Computed values

Compound  Symmetry  measured  Functional  Volume [Å³/atom]
ReTc₃  P6̄m2, no. 187  -  DFT-r2SCAN  14
B2 AuZn  Pm-3m  volume = 15.48 Å³/atom (diffraction)  DFT-r2SCAN  16
α-Zr₂N₂S  -  volume = 14.43 Å³/atom (diffraction)  DFT-r2SCAN  15
Cs₃Fe₂I₂Cl₇  C2/m, no. 12  -  r2SCAN+U+rVV10  31